First-principles data

We ran r²SCAN+rVV10 on 4H-tin(IV) selenide (temp. 300 K) and found that its lattice thermal conductivity along the a axis is 9.7 W/m-K, its κ_L,b is 9.7 W/m-K and its lattice thermal conductivity along the c axis is 1.5 W/m-K. In the lab, SnSe2 (P-3m1) shows a thermal conductivity of 6.9 W/(m K) (single crystal, in the basal plane, 300 K, laser flash) and a thermal conductivity of 0.9 W/(m K) (single crystal, along c, 300 K, laser flash).
We ran SCAN on scandium carbodiimide (space group R3̄c) and found that its heat of formation is -0.88 eV atom⁻¹.
We ran r²SCAN with HSE06 band edges on Li in an interstitial position (Liᵢ) in gallium iodate (space group P6₃) (in equilibrium with the host's decomposition products) (remark: further charges may be stable) and found that its formation energy at the VBM for charge state +1 is -2.39 eV and its formation energy at the VBM for charge state 0 is 1.15 eV.
When substitutional Zr on the Dy site (Zr_Dy) in Dy₃CuGeSe₇ (space group P6₃) is calculated with HSE06 (remark: 4f levels left out), the (0/+) charge transition level above the VBM is 1.59 eV and the (0/+) charge transition level below the CBM is 0.45 eV.
We ran r²SCAN+rVV10 on tetragonal Hf₃Ge₂ (100)/cubic Au (100), coincidence cell 4 and found that its work per unit area to separate the interface into two free surfaces is 3.77 J/m2, its shortest distance across the interface is 2.47 Å and its work function difference (Hf₃Ge₂ minus Au) is -1.58 eV.
We ran r²SCAN+rVV10 on orthorhombic TlI (010)/cubic Si (100), coincidence cell 3 and found that its work per unit area to separate the interface into two free surfaces is 0.646 J/m2, its shortest distance across the interface is 2.55 Å and its interfacial dipole is -0.827 eV.
When tricalcium tungstate (space group R3̄) (temp. 600 K) is calculated with r2SCAN, the median mean free path of heat carriers is 25 nm, the median group velocity of heat-carrying phonons is 3.0 km s⁻¹ and the median τ_ph (heat carriers) is 8.1 ps.
We ran r²SCAN+rVV10 on GaP₃N₆ (space group P2₁/c) and found that its cell volume per atom is 11.5 Å³ per atom.
We ran r2SCAN on 1T-palladium diselenide (+2% uniaxial deformation along [0001]) and found that its average lateral strain is -0.291 %.
When C₈H₁₃NO₃S (space group P2₁) is calculated with r²SCAN+rVV10, the N 2p orbital occupancy per atom is 3.7, the normalized first moment of the occupied N 2p projected density of states about the VBM is -4.82 eV, the S 3p orbital occupancy per atom is 4.0 and the normalized first moment of the occupied S 3p projected density of states about the VBM is -2.06 eV.
We ran r2SCAN on Mg₂NbIr₃ (space group Cmmm) and found that its Nb 4d partial density of states at the Fermi level per eV per Nb atom is 0.17 and its Ir 5d partial density of states at the Fermi level per eV per Ir atom is 0.28.
When Rh₂PtAl (space group Cmmm) is calculated with r2SCAN, the cell volume per atom is 14.0 Å³ per atom.